Ir₃La₄ [I4̄3d, cubic] by a learned potential, quasi-harmonic to first order, on a structure that the potential relaxed and DFT didn't → thermal expansion along c at 300 K by a learned potential 9.7 10⁻⁶/K
YMgScSe4 [Imma] by r²SCAN → density 4.24 g/cm³, energy above competing phases 10 meV/atom, cohesive energy 4.75 eV/atom
In₇AuSr₂ [P4mm, tetragonal] by r²SCAN → density 7.08 g/cm³, energy above competing phases -4 meV/atom, cohesive energy 2.87 eV/atom, states at Fermi level 0.24 per eV per atom
NaF [Cmme, orthorhombic] by r²SCAN+rVV10 → density 2.54 g/cm³, energy above competing phases 39 meV/atom, cohesive energy 3.95 eV/atom; vs experimental value: NaF (Fm-3m): cohesive energy = 3.944 eV per atom; NaF (rock salt, Fm-3m): density = 2.804 g/cm³ (X-ray density)
VCdO₃ [Pnma, orthorhombic] by r²SCAN+rVV10 → bulk modulus 96 GPa
IrRh₆Mg [Fm3̄m, cubic] by r²SCAN, from the optical spectrum → plasma energy of the free electrons 7.48 eV
Sm₂O₃ [C2/m, monoclinic] by PBEsol → density 7.89 g/cm³; vs experimental value: density = 7.43 g/cm³ (monoclinic)
Bi₅TiAc₃ [P6₃/mcm, hexagonal] by r²SCAN+rVV10 → energy of formation -0.94 eV/atom
LiSbS₂ [P2₁/m, monoclinic] by r²SCAN+rVV10 → calculated band gap 0.70 eV
SnAgAuPd₂ [P3m1, trigonal] by PBEsol → lowest optical phonon at the zone centre (negative if imaginary) 76.33 cm⁻¹
MoWO₆ [Pmn2₁, orthorhombic], 2D sheet, 3-layer slab by r²SCAN+rVV10 → cleavage energy 0.43 J/m2
TlKC₄ [Cmmm, orthorhombic] by r²SCAN+rVV10, from the optical spectrum → plasma energy of the free electrons 3.83 eV
CoKO₂ [Pna2₁, orthorhombic] by r²SCAN+U → energy of formation -1.41 eV/atom
C54 TiSi₂ by r²SCAN → phonon-limited resistivity at 300 K 11.2 μΩ cm; vs experimental value: resistivity = 16.9 μΩ cm (295 K)
GaAs, under 1 GPa by GW (G0W0@PBE) → calculated band gap 1.34 eV; vs experimental value: GaAs (F-43m) at ambient pressure: band gap = 1.4 eV (300 K)
NbTaW2 [P4/mmm] by PBE → energy of formation -0.07 eV/atom
LaAuSn [P63mc] by r²SCAN → energy of formation -0.80 eV/atom
ZnBeS₂ [P3m1, trigonal] by PET-MAD-S 1.6 (machine-learned potential) → lowest optical phonon at the zone centre (negative if imaginary) 112.3 cm⁻¹, mean lattice thermal conductivity at 300 K 29.20 W/(m K), lattice thermal conductivity across the c axis at 300 K 31.50 W/(m K), lattice thermal conductivity along the c axis at 300 K 24.59 W/(m K), mean lattice thermal conductivity at 300 K with a single isotope of each element 31.33 W/(m K)
AuNa₅Sb₂ [Pmma, orthorhombic] by HSE06 → calculated least direct gap 0.32 eV
CrVO4-type TiPO₄ [Cmcm, orthorhombic] by r²SCAN+rVV10 → calculated least direct gap 1.13 eV
GaAlAs2 [P3m1] by PBEsol → volume 23.0 Å³/atom
ZnLiNaSe₂ [P3m1, trigonal] by HSE06 → net moment 0.00 μB/atom
AgIn [P-6m2] by PBEsol → lattice constant a 3.184 Å, lattice constant c 4.535 Å, density 9.286 g/cm³, mean distance to the nearest neighbour 2.919 Å
NiMgO₃ [R3̄, rhombohedral] by r²SCAN+U → net moment 0.00 μB/atom
wurtzite ZnS, under biaxial strain of +0.75% in the (0001) plane by PBE → volume 20.4 Å³/atom; vs experimental value: unstrained ZnS (P63mc): volume = 19.81 Å³/atom (diffraction)
Li2RhIn [F-43m] by revTPSS → density of states within about 0.2 eV of the Fermi level 0.354 states/eV per atom, mean Fermi velocity 7.575 10⁵ m/s
ZnSe by revPBE → calculated band gap 1.43 eV; vs experimental value: band gap = 2.7 eV (zincblende, 298 K)
PdKP [P4/mmm, tetragonal] by r²SCAN → energy of formation -0.51 eV/atom
perovskite FeYO₃ by PBE → calculated band gap 0.58 eV; vs experimental value: band gap = 2.6 eV
K2Ca3Cu2O4(CO3)2 [Cmce] by r²SCAN linear response, Monte Carlo → Néel temperature by linear response 226 K
CuZnSeBr [Pmmn] by r²SCAN+D4, averaged at 300 K → mean hole mass 0.97 mₑ
NbHfN₂ [P6̄m2, hexagonal] by PBEsol → lowest optical phonon at the zone centre (negative if imaginary) 140.2 cm⁻¹, resistivity from phonons at 300 K (in the basal plane) 25.19 μΩ cm, resistivity from phonons at 300 K (along c) 67.07 μΩ cm, electron-phonon coupling constant λ 0.425